Helium has no positive electron affinity: its atomic anion is unbound.

The electron affinity of oxygen is 1.46 eV.

The element astatine has an electron affinity of 2.42 eV.

Strontium has an electron affinity of 0.052 eV.

The electron affinity of rubidium is 0.49 eV.

Praseodymium's electron affinity is 0.11 eV.